First-principles data

formula	symmetry	system	measured	functional	remark	result
CS2	Pbcn	-	-	HSE06+BSE	-	binding energy of the lowest direct exciton 2.850 eV
tetragonal Ag1 Li1 Mo1 O4	No. 82	-	-	HSE06+BSE	-	binding energy of the lowest direct exciton 1.463 eV; energy of the lowest bright exciton 3.186 eV; refractive index at 589 nm with excitons 2.011
orthorhombic Br1 I2 K2 Na1	No. 71	-	-	HSE06+BSE	-	binding energy of the lowest direct exciton 0.811 eV; energy of the lowest bright exciton 4.171 eV; refractive index at 589 nm with excitons 1.918
double perovskite Sr2AlTaO6	Fm-3m	+2% biaxial strain in the (110) plane	-	HSE06+BSE	-	binding energy of the lowest direct exciton 0.635 eV; refractive index at 589 nm with excitons 2.121
KCO2H	Cmcm	+2% biaxial strain in the (100) plane, other dimensions held	-	HSE06+BSE	-	binding energy of the lowest direct exciton 3.805 eV; energy of the lowest bright exciton 5.182 eV; onset of strong absorption (10 per μm) 5.103 eV
TlScCdF6	P312	-	-	HSE06+BSE	-	binding energy of the lowest direct exciton 1.344 eV; refractive index at 589 nm with excitons 1.715
tetragonal Al1 B4 N5	No. 119	ε_[110] = +2%, uniaxial	-	G0W0+BSE	-	binding energy of the lowest direct exciton 0.373 eV; refractive index at 589 nm with excitons 2.143
wurtzite BeO	No. 186	(11-20) plane strained biaxially by +1.5%, remaining dimensions unchanged	unstrained BeO (bromellite, P63mc): refractive index 1.728 (single crystal, birefringent); unstrained BeO (wurtzite, P63mc): exciton binding energy 175 meV	HSE06+BSE	-	binding energy of the lowest direct exciton 0.641 eV; energy of the lowest bright exciton 8.531 eV; refractive index at 589 nm with excitons 1.797
tetragonal As1 La1 O4	No. 141	lattice fixed to that of InAsO₄	-	HSE06+BSE	doubtful	binding energy of the lowest direct exciton 0.673 eV; energy of the lowest bright exciton 6.609 eV; refractive index at 589 nm with excitons 1.879
trigonal Ca3 Ga3 O14 Sb1 Si2	No. 150	+3% (0001) biaxial strain	-	HSE06+BSE	-	binding energy of the lowest direct exciton 0.788 eV; energy of the lowest bright exciton 4.562 eV; refractive index at 589 nm with excitons 1.847
rhombohedral Ba1 La2 O6 Sn1	No. 146	ε_[0001] = +1.5%, uniaxial	-	HSE06+BSE	doubtful	binding energy of the lowest direct exciton 0.484 eV; refractive index at 589 nm with excitons 2.072
LiGaCl3Br	P1	-	-	HSE06+BSE	-	binding energy of the lowest direct exciton 2.137 eV; energy of the lowest bright exciton 4.331 eV; refractive index at 589 nm with excitons 1.800
monoclinic C2 F6 Zn1	No. 14	2 GPa	-	HSE06+BSE	-	binding energy of the lowest direct exciton 2.344 eV; energy of the lowest bright exciton 5.580 eV; refractive index at 589 nm with excitons 1.590
rhombohedral C1 N1 O1 Rb1	No. 160	-	-	G0W0+BSE	-	binding energy of the lowest direct exciton 2.311 eV; energy of the lowest bright exciton 5.511 eV; refractive index at 589 nm with excitons 1.444
rhombohedral Ag1 Cl3 Mg1	No. 148	-	-	HSE06+BSE	-	binding energy of the lowest direct exciton 1.098 eV; energy of the lowest bright exciton 3.562 eV; refractive index at 589 nm with excitons 1.929
trigonal La1 O6 Ta1 Ti1	No. 163	-	-	G0W0+BSE	doubtful	binding energy of the lowest direct exciton 0.837 eV; energy of the lowest bright exciton 4.746 eV; refractive index at 589 nm with excitons 2.197
vacancy-ordered double perovskite Rb₂SnCl₆	-	-	-	HSE06+BSE	-	binding energy of the lowest direct exciton 1.345 eV; energy of the lowest bright exciton 3.179 eV
Ba3AlO4F	I4/mcm	-	-	HSE06+BSE	-	binding energy of the lowest direct exciton 0.644 eV; refractive index at 589 nm with excitons 1.965
monoclinic Ca1 O3 Se1	No. 14	-	-	HSE06+BSE	-	binding energy of the lowest direct exciton 1.210 eV; energy of the lowest bright exciton 4.753 eV; refractive index at 589 nm with excitons 1.968
Li2O	Fm-3m	-4.5% biaxial strain in the (110) plane	unstrained Li2O (Fm-3m): refractive index 1.644 (at 589 nm, handbook value)	HSE06+BSE	-	binding energy of the lowest direct exciton 0.993 eV; energy of the lowest bright exciton 6.558 eV; refractive index at 589 nm with excitons 1.814
hexagonal Mo1 Te2	No. 186	freestanding sheet, 1 monolayer	-	HSE06+BSE	-	binding energy of the lowest direct exciton 0.402 eV; energy of the lowest bright exciton 1.118 eV
tetragonal Au1 C2 Rb1	No. 131	-	-	HSE06+BSE	-	binding energy of the lowest direct exciton 0.766 eV
rhombohedral BaTiO₃	-	ε_[1-100] = -1.6%, uniaxial	unstrained BaTiO3 (P4mm): refractive index 2.365 (at 546 nm)	HSE06+BSE	-	binding energy of the lowest direct exciton 0.417 eV; refractive index at 589 nm with excitons 2.452
KAlSiO4	I-4	+3.6% biaxial strain in the (110) plane	unstrained KAlSiO4 (kaliophilite): refractive index 1.532 (at 589 nm)	HSE06+BSE	-	binding energy of the lowest direct exciton 1.102 eV; refractive index at 589 nm with excitons 1.581